Computed values

Q: What does HSE06 give for rhombohedral RbClF6 (space group R-3m, rhombohedral)?
A: The formation enthalpy is -1.09 eV atom⁻¹.

Q: What does r2SCAN give for orthorhombic Na2CdF4 (space group Pbam, orthorhombic)?
A: The electron density-of-states effective mass is 0.56 mₑ, the effective conduction band density of states (300 K) is 1.1e+19 per cm³, the energy separation between the two lowest conduction bands is 1.24 eV, the effective mass of holes is 6.9 mₑ, the hole DOS mass m_dh is 7.0 mₑ and the effective density of states at the valence band edge at 300 K is 4.6e+20 per cm³.

Q: What does r2SCAN give for Li2SrNb2O7 (space group I4/mmm) (-1% biaxial strain in the (001) plane)?
A: The volume is 11.7 Å3/atom.
As measured, unstrained Li2SrNb2O7 (I4/mmm) has a volume of 11.76 Å³/atom (diffraction).

Task: estimate the HSE06+SOC result for InAs/In0.75Ga0.25As on In0.75Al0.25As(001).
Answer: conduction band lineup (second layer measured from the first layer) 0.0278 eV, valence band lineup (first layer measured from the second layer) 0.0722 eV, calculated bandgap of the first layer 0.316 eV and calculated bandgap of the second layer 0.415 eV

Task: estimate the PBEsol result for tetragonal ordered W0.5Mo0.5Si (space group P4mm, tetragonal).
Answer: elastic stiffness constant C13 172.4 GPa, elastic stiffness constant C33 425.4 GPa, elastic stiffness constant C44 209.1 GPa, Drude plasma energy ħω_p averaged over directions 3.382 eV, ħω_p,ab 3.416 eV and c-axis Drude plasma frequency 3.314 eV

Task: estimate the HSE06 result for rhombohedral KYIn2Cl6 (space group R3, rhombohedral) (+4.5% shear deformation between [1-100] and [0001]) (remark: doubtful: two programs disagree under PBEsol).
Answer: electron effective mass m* 0.89 mₑ

Task: estimate the PBEsol result for Pb4Ge3Sn (space group Cmm2) (+3% biaxial strain in the (100) plane).
Answer: density of electronic states g(E) within roughly 0.2 eV on either side of the Fermi level 0.337 states/eV per atom and mean in-plane stress σ_∥ (positive = tensile) 0.965 GPa

Task: estimate the r2SCAN+rVV10 with HSE06 band edges result for the Sb_Ge defect in trigonal BaCu2GeSe4 (space group P3_121, trigonal).
Answer: full width at half maximum of the emission band at 300 K for hole capture at charge 0 0.24 eV